compound  space group  system  observed  functional  remark  highest Γ-point phonon frequency [1/cm]
BaGaAlSe4  P4/nbm  +1.5% biaxial strain in the (001) plane, other dimensions held  -  MACE-MPA-0 (machine-learned potential)  without LO-TO splitting  368
rock salt SrO  Fm-3m  -2.4% uniaxial strain along [111], other dimensions held  unstrained SrO (Fm-3m): highest zone-centre phonon 224 cm⁻¹  DFT (PBEsol)  without LO-TO splitting  222